Calculated properties

## La₃Sc₄Ga₄ in Immm, No. 71
r2SCAN results
average La Bader charge: 1.18 e
average Sc Bader charge: 1.24 e
average Ga Bader charge: -2.13 e

## ZrRh₃/Ga₂AsP(001) interface
r2SCAN results
areal energy density of the interface: 0.08 J/m2

## Sc2MgHf in P4/mmm
r2SCAN results
average volume per atom: 23.4 Å^3/atom

## Ba₄PdP in P2/m, No. 10
r2SCAN+rVV10 results
average Ba Bader charge: 0.87 e
average Pd Bader charge: -1.59 e
average P Bader charge: -1.89 e

## Ag₂CdSnSe₂S₂ in Pm, No. 6
r2SCAN+rVV10 results
ΔEf: -0.37 eV per atom

## Be₃Zn₂SeTe₄ in R3m, No. 160
r2SCAN results
lowest zone-centre optic mode frequency (negative when imaginary): 38.86 cm^-1
mean electronic dielectric constant ε∞: 7.005
n_avg (long-wavelength limit, mean over directions): 2.647

## SrSnO₃ in P6₃mc, No. 186, at 15 GPa
vdW-DF2 results
average volume per atom: 14.2 Å^3/atom
experiment: SrSnO3 (Pnma) at ambient pressure: volume = 13.13 Å³/atom (diffraction)

## CaHfCl6 in R-3
HSE06 results
K0: 13 GPa

## MgPd₃S₄ in I4/mmm, No. 139
r2SCAN results
ρ: 6.01 g/cm3
energy above the convex hull of competing phases: 188 meV/atom
atomisation energy per atom: 3.81 eV per atom
DOS at EF: 0.42 per eV per atom

## K₂PuO₂Cl₄ in C2/m, No. 12
r2SCAN+U results
convex hull distance ΔE_hull: 0.0 meV/atom
ρ: 3.61 g/cm3

## Ca2RhPtN in P4/mmm
HSE06 results
theoretical Eg (with SOC): 0.00 eV

## M-HoTaO₄
r2SCAN results
highest polar longitudinal optical phonon frequency: 834 cm^-1

## Li₂SiSSe₂ in Cmc2₁, No. 36, on the lattice of Li2GeSSe2
HSE06 results
theoretical band gap: 3.35 eV

## Na₂TlPuCl₈ in P2/m, No. 10
r2SCAN+rVV10 results
me*: 0.88 m_0

## Mg₂Ni₃O₈(110) slab in C2/m, No. 12, outermost layer O, subsurface O and Mg
r2SCAN+U results
surface energy σ: 1.60 J/m2

## Bi₃GaTe₆ in P2₁/c, No. 14
r2SCAN results
ρ: 6.69 g/cm3
energy above the convex hull of competing phases: 6 meV/atom
atomisation energy per atom: 2.63 eV per atom

## CuScZrSe₄ in Imma, No. 74
r2SCAN results
single-crystal elastic constant C11: 121 GPa
single-crystal elastic constant C12: 43.6 GPa
single-crystal elastic constant C13: 55.1 GPa
single-crystal elastic constant C22: 110 GPa
single-crystal elastic constant C23: 58.7 GPa
single-crystal elastic constant C33: 101 GPa

## LaV(PO₄)₂ in C2, No. 5
r2SCAN+U results
isochoric specific heat capacity (298 K): 0.519 J/(g K)

## TbV₂Fe₁₀ in Immm, No. 71
r2SCAN results
ΔEf: -0.02 eV per atom

## LaY₃Sc₄O₁₂ in Pm, No. 6, at 600 K
r2SCAN results
lattice thermal conductivity along the a axis within a single 100 nm grain: 1.7 W/m·K
b-axis lattice thermal conductivity of a single 100 nm grain: 1.6 W/m·K
intragrain lattice thermal conductivity along c for a grain size of 100 nm: 1.7 W/m·K

## PAsTe3 in P21/m
PET-OMat-S (machine-learned potential) results
lowest zone-centre optic mode frequency (negative when imaginary): -40.75 cm^-1

## MnRh₂Ni₆ in C2/m, No. 12
HSE06 results
DOS near EF (about ±0.2 eV): 0.375 states/eV per atom
electron spin polarization in an energy window around EF: -35.57 %
largest local magnetic moment (spin contribution): 3.900 μ_B

## C₁₂H₂₂CoO₆ in P-1, No. 2
r2SCAN+rVV10 results
electron effective mass mn* (density of states): 14 m_0
effective density of states in the conduction band at 300 K: 1.3e+21 cm⁻³
spacing of the two lowest conduction bands in the spin channel of the CBM: 0.23 eV
spin splitting between the conduction band edges: 0.28 eV
DOS effective mass m*_DOS (holes): 13 m_0
Nv at 300 K: 1.1e+21 cm⁻³

## BaBi₂O₄ in C2/m, No. 12, at 300 K
r2SCAN+rVV10 results
cubic-to-harmonic force ratio in percent at classical thermal displacements: 17
percentage of the inverse lifetime of heat-carrying phonons due to four-phonon collisions: 8
tunnelling contribution as a percentage of thermal conductivity: 13

## CuAlSe₂(110) on a Ba₃V₂O₈(01-12) substrate
r2SCAN+rVV10 with HSE06 band edges results
barrier height for holes going from CuAlSe₂ to Ba₃V₂O₈: 3.16 eV
barrier height for electrons going from Ba₃V₂O₈ to CuAlSe₂: 0.13 eV

## Ba₃LaPu₂O₉ in P3m1, No. 156
r2SCAN+U results
Ba 5p orbital occupancy per atom: 5.9
barycentre of the filled part of the Ba 5p band referenced to the valence band edge Ev: -12.57 eV
La 5d orbital occupancy per atom: 1.3
barycentre of the filled part of the La 5d band referenced to the valence band edge Ev: -3.10 eV
La 4f orbital occupancy per atom: 0.3
barycentre of the filled part of the La 4f band referenced to the valence band edge Ev: -2.12 eV

## Sr₄Ag₂O in I4/mmm, No. 139
r2SCAN results
modulus of rigidity: 17.2 GPa
E-modulus: 44.4 GPa
Poisson's ratio: 0.29
ρ: 4.63 g/cm3
incompressibility K: 34.7 GPa
universal anisotropy index A^U: 0.31

## Cu₂BeSiTe₄ in I-42m, No. 121
r2SCAN+rVV10 and r2SCAN results
average energy of the polar longitudinal-optic modes: 42 meV

## La₂Au₃Ga₄Sn in P-4m2, No. 115, neutral Sn monovacancy (VSn), Sn-rich
r2SCAN results
defect formation enthalpy ΔHf: 0.62 eV

## Sr₃(BO₃)₂ in C2/m, No. 12
r2SCAN results
convex hull distance ΔE_hull: 49 meV/atom
atomisation energy per atom: 6.21 eV per atom
ρ: 4.31 g/cm3

## AgTaCl₆ in R-3, No. 148
rev-vdW-DF2 results
remark: without LO-TO splitting
highest optical phonon frequency at Γ: 368 cm^-1

## Co3Nb on amorphous SiO2
r2SCAN with HSE06 band edges results
remark: a learned potential made the glass; doubtful
ΦBp: 5.11 eV